DFT results

- CdS (P42/mnm): r²SCAN+rVV10 vibrational entropy (50 K) 14.2 J/(mol K), vibrational entropy (100 K) 30.8 J/(mol K), vibrational entropy (200 K) 56.6 J/(mol K), vibrational entropy (298 K) 74.4 J/(mol K), vibrational entropy (600 K) 108.0 J/(mol K), vibrational entropy (1000 K) 133.0 J/(mol K); vs observed: CdS (wurtzite, P63mc): standard entropy 71 J/(mol K) (298 K)
- Ca5FeO18Si6 (P-1): r²SCAN+U vibrational entropy (50 K) 24 J/(mol K), vibrational entropy (100 K) 111 J/(mol K), vibrational entropy (200 K) 315 J/(mol K), vibrational entropy (298 K) 498 J/(mol K), vibrational entropy (600 K) 909 J/(mol K), vibrational entropy (1000 K) 1263 J/(mol K)
- LiNbO3-type O3TiZn: r2SCAN meta-GGA vibrational entropy (50 K) 4.5 J/(mol K), vibrational entropy (100 K) 20.5 J/(mol K), vibrational entropy (200 K) 59.5 J/(mol K), vibrational entropy (298 K) 94.0 J/(mol K), vibrational entropy (600 K) 169.0 J/(mol K), vibrational entropy (1000 K) 230.0 J/(mol K); vs observed: O3TiZn (R-3): standard entropy 95 J/(mol K) (298 K)
- laurionite-type HIOPb: r2SCAN meta-GGA vibrational entropy (50 K) 34.0 J/(mol K), vibrational entropy (100 K) 66.8 J/(mol K), vibrational entropy (200 K) 110.8 J/(mol K), vibrational entropy (298 K) 140.8 J/(mol K), vibrational entropy (600 K) 199.2 J/(mol K), vibrational entropy (1000 K) 244.8 J/(mol K)
- As2Sr3 (Pnma): r²SCAN+rVV10 vibrational entropy (50 K) 29.5 J/(mol K), vibrational entropy (100 K) 84.5 J/(mol K), vibrational entropy (200 K) 160.5 J/(mol K), vibrational entropy (298 K) 208.5 J/(mol K), vibrational entropy (600 K) 294.0 J/(mol K), vibrational entropy (1000 K) 357.5 J/(mol K)
- Cu2InZr2 (P4_2/mnm): r2SCAN meta-GGA vibrational entropy (50 K) 15.5 J/(mol K), vibrational entropy (100 K) 58.5 J/(mol K), vibrational entropy (200 K) 129.0 J/(mol K), vibrational entropy (298 K) 175.0 J/(mol K), vibrational entropy (600 K) 260.0 J/(mol K), vibrational entropy (1000 K) 323.5 J/(mol K)
- Ge2KO9V3 (P6_3/mmc): r²SCAN+U vibrational entropy (50 K) 21 J/(mol K), vibrational entropy (100 K) 70 J/(mol K), vibrational entropy (200 K) 182 J/(mol K), vibrational entropy (298 K) 280 J/(mol K), vibrational entropy (600 K) 501 J/(mol K), vibrational entropy (1000 K) 681 J/(mol K)
- CrO8Sc2Te (Cmmm): r2SCAN meta-GGA vibrational entropy (50 K) 6 J/(mol K), vibrational entropy (100 K) 34 J/(mol K), vibrational entropy (200 K) 115 J/(mol K), vibrational entropy (298 K) 193 J/(mol K), vibrational entropy (600 K) 368 J/(mol K), vibrational entropy (1000 K) 514 J/(mol K)
- Cs2GaLi3O4 (Ibam): r2SCAN meta-GGA vibrational entropy (50 K) 32 J/(mol K), vibrational entropy (100 K) 80 J/(mol K), vibrational entropy (200 K) 168 J/(mol K), vibrational entropy (298 K) 241 J/(mol K), vibrational entropy (600 K) 395 J/(mol K), vibrational entropy (1000 K) 517 J/(mol K)
- monoclinic Nb12O33W: r2SCAN meta-GGA vibrational entropy (50 K) 60 J/(mol K), vibrational entropy (100 K) 225 J/(mol K), vibrational entropy (200 K) 593 J/(mol K), vibrational entropy (298 K) 906 J/(mol K), vibrational entropy (600 K) 1587 J/(mol K), vibrational entropy (1000 K) 2139 J/(mol K)
- C2Sr-II: r2SCAN meta-GGA vibrational entropy (50 K) 8.1 J/(mol K), vibrational entropy (100 K) 26.1 J/(mol K), vibrational entropy (200 K) 59.4 J/(mol K), vibrational entropy (298 K) 82.8 J/(mol K), vibrational entropy (600 K) 127.8 J/(mol K), vibrational entropy (1000 K) 163.2 J/(mol K)
- Cs4MnSe4 (Ccce): r²SCAN+rVV10 vibrational entropy (50 K) 123.3 J/(mol K), vibrational entropy (100 K) 241.2 J/(mol K), vibrational entropy (200 K) 381.6 J/(mol K), vibrational entropy (298 K) 468.0 J/(mol K), vibrational entropy (600 K) 622.8 J/(mol K), vibrational entropy (1000 K) 737.1 J/(mol K)
- Sr3CdPtO6 (R-3c): r2SCAN meta-GGA vibrational entropy (50 K) 20 J/(mol K), vibrational entropy (100 K) 75 J/(mol K), vibrational entropy (200 K) 183 J/(mol K), vibrational entropy (298 K) 267 J/(mol K), vibrational entropy (600 K) 441 J/(mol K), vibrational entropy (1000 K) 576 J/(mol K)
- FO4PW (C2/c): r²SCAN+U vibrational entropy (50 K) 11.9 J/(mol K), vibrational entropy (100 K) 35.7 J/(mol K), vibrational entropy (200 K) 84.7 J/(mol K), vibrational entropy (298 K) 126.7 J/(mol K), vibrational entropy (600 K) 221.9 J/(mol K), vibrational entropy (1000 K) 303.8 J/(mol K)
- Bi8Se7 (P-3m1): r²SCAN+rVV10 vibrational entropy (50 K) 153 J/(mol K), vibrational entropy (100 K) 342 J/(mol K), vibrational entropy (200 K) 578 J/(mol K), vibrational entropy (298 K) 723 J/(mol K), vibrational entropy (600 K) 982 J/(mol K), vibrational entropy (1000 K) 1173 J/(mol K); vs observed: standard entropy 814.9 J/(mol K) (powder, 298 K, EMF of concentration cells)
- Li2O3Pt (C2/m): r2SCAN meta-GGA vibrational entropy (50 K) 4.8 J/(mol K), vibrational entropy (100 K) 21.0 J/(mol K), vibrational entropy (200 K) 63.6 J/(mol K), vibrational entropy (298 K) 104.4 J/(mol K), vibrational entropy (600 K) 193.8 J/(mol K), vibrational entropy (1000 K) 267.0 J/(mol K)
- SrMnSn (P4/nmm): r2SCAN meta-GGA vibrational entropy (50 K) 16.8 J/(mol K), vibrational entropy (100 K) 49.2 J/(mol K), vibrational entropy (200 K) 94.2 J/(mol K), vibrational entropy (298 K) 122.7 J/(mol K), vibrational entropy (600 K) 174.3 J/(mol K), vibrational entropy (1000 K) 212.4 J/(mol K)
- Cs5Nb2S4Cl9 (Immm): r²SCAN+rVV10 vibrational entropy (50 K) 136 J/(mol K), vibrational entropy (100 K) 316 J/(mol K), vibrational entropy (200 K) 584 J/(mol K), vibrational entropy (298 K) 764 J/(mol K), vibrational entropy (600 K) 1098 J/(mol K), vibrational entropy (1000 K) 1350 J/(mol K)
- Cu2Se2SnTe2Zn (Fmm2): r²SCAN+rVV10 vibrational entropy (50 K) 51.2 J/(mol K), vibrational entropy (100 K) 130.4 J/(mol K), vibrational entropy (200 K) 246.4 J/(mol K), vibrational entropy (298 K) 320.8 J/(mol K), vibrational entropy (600 K) 457.6 J/(mol K), vibrational entropy (1000 K) 559.2 J/(mol K)
- Cr2Se3 (P-31c): r2SCAN meta-GGA vibrational entropy (50 K) 13.0 J/(mol K), vibrational entropy (100 K) 49.0 J/(mol K), vibrational entropy (200 K) 113.5 J/(mol K), vibrational entropy (298 K) 158.5 J/(mol K), vibrational entropy (600 K) 243.0 J/(mol K), vibrational entropy (1000 K) 306.0 J/(mol K); vs observed: Cr2Se3 (α): standard entropy 187.7 J/(mol K) (298.15 K, heat capacity calorimetry)
- Ca3Sb2 (P-3m1): r²SCAN+rVV10 vibrational entropy (50 K) 29.0 J/(mol K), vibrational entropy (100 K) 79.0 J/(mol K), vibrational entropy (200 K) 151.5 J/(mol K), vibrational entropy (298 K) 198.5 J/(mol K), vibrational entropy (600 K) 284.0 J/(mol K), vibrational entropy (1000 K) 347.5 J/(mol K); vs observed: Ca3Sb2 (phase not stated): standard entropy 157.4 J/(mol K) (298 K)
- Rh2S3 (R-3c): r2SCAN meta-GGA vibrational entropy (50 K) 5.0 J/(mol K), vibrational entropy (100 K) 24.0 J/(mol K), vibrational entropy (200 K) 71.5 J/(mol K), vibrational entropy (298 K) 111.0 J/(mol K), vibrational entropy (600 K) 191.0 J/(mol K), vibrational entropy (1000 K) 253.0 J/(mol K)
- Ba2Cd2O2SeTe (P3m1): r²SCAN+rVV10 vibrational entropy (50 K) 52.8 J/(mol K), vibrational entropy (100 K) 128.0 J/(mol K), vibrational entropy (200 K) 236.0 J/(mol K), vibrational entropy (298 K) 308.0 J/(mol K), vibrational entropy (600 K) 442.4 J/(mol K), vibrational entropy (1000 K) 543.2 J/(mol K)
- CaScAlSiO6 (P21/c): r2SCAN meta-GGA vibrational entropy (50 K) 5 J/(mol K), vibrational entropy (100 K) 28 J/(mol K), vibrational entropy (200 K) 92 J/(mol K), vibrational entropy (298 K) 152 J/(mol K), vibrational entropy (600 K) 292 J/(mol K), vibrational entropy (1000 K) 410 J/(mol K)
- Ac2O2Se (P-3m1): r2SCAN meta-GGA vibrational entropy (50 K) 19.0 J/(mol K), vibrational entropy (100 K) 56.5 J/(mol K), vibrational entropy (200 K) 117.5 J/(mol K), vibrational entropy (298 K) 161.0 J/(mol K), vibrational entropy (600 K) 243.5 J/(mol K), vibrational entropy (1000 K) 306.5 J/(mol K)
- AlIn2MoO6 (R3): r²SCAN+U vibrational entropy (50 K) 8 J/(mol K), vibrational entropy (100 K) 37 J/(mol K), vibrational entropy (200 K) 109 J/(mol K), vibrational entropy (298 K) 176 J/(mol K), vibrational entropy (600 K) 325 J/(mol K), vibrational entropy (1000 K) 446 J/(mol K)
- FeTiO3 (Cc): r²SCAN+U vibrational entropy (50 K) 3.0 J/(mol K), vibrational entropy (100 K) 16.5 J/(mol K), vibrational entropy (200 K) 54.5 J/(mol K), vibrational entropy (298 K) 89.0 J/(mol K), vibrational entropy (600 K) 164.5 J/(mol K), vibrational entropy (1000 K) 225.5 J/(mol K); vs observed: FeTiO3 (ilmenite, R-3): standard entropy 108.5 J/(mol K) (298 K)
- CaZnFe(AsO4)2(O2) (P-1): r²SCAN+U vibrational entropy (50 K) 21 J/(mol K), vibrational entropy (100 K) 78 J/(mol K), vibrational entropy (200 K) 200 J/(mol K), vibrational entropy (298 K) 300 J/(mol K), vibrational entropy (600 K) 519 J/(mol K), vibrational entropy (1000 K) 699 J/(mol K)
- CsGdTe3Zn (Cmcm): r²SCAN+rVV10 vibrational entropy (50 K) 60.0 J/(mol K), vibrational entropy (100 K) 135.0 J/(mol K), vibrational entropy (200 K) 229.2 J/(mol K), vibrational entropy (298 K) 286.8 J/(mol K), vibrational entropy (600 K) 390.6 J/(mol K), vibrational entropy (1000 K) 466.8 J/(mol K)
- Sc3GaO6 (Cmc21): r2SCAN meta-GGA vibrational entropy (50 K) 6 J/(mol K), vibrational entropy (100 K) 30 J/(mol K), vibrational entropy (200 K) 100 J/(mol K), vibrational entropy (298 K) 167 J/(mol K), vibrational entropy (600 K) 315 J/(mol K), vibrational entropy (1000 K) 436 J/(mol K)
- NaGaCl4 (P212121): r²SCAN+rVV10 vibrational entropy (50 K) 35.4 J/(mol K), vibrational entropy (100 K) 89.4 J/(mol K), vibrational entropy (200 K) 169.2 J/(mol K), vibrational entropy (298 K) 222.6 J/(mol K), vibrational entropy (600 K) 323.4 J/(mol K), vibrational entropy (1000 K) 398.4 J/(mol K)
- rhombohedral LaAlO3 (R-3c): r2SCAN meta-GGA vibrational entropy (50 K) 5.0 J/(mol K), vibrational entropy (100 K) 20.5 J/(mol K), vibrational entropy (200 K) 56.5 J/(mol K), vibrational entropy (298 K) 90.0 J/(mol K), vibrational entropy (600 K) 164.0 J/(mol K), vibrational entropy (1000 K) 224.5 J/(mol K)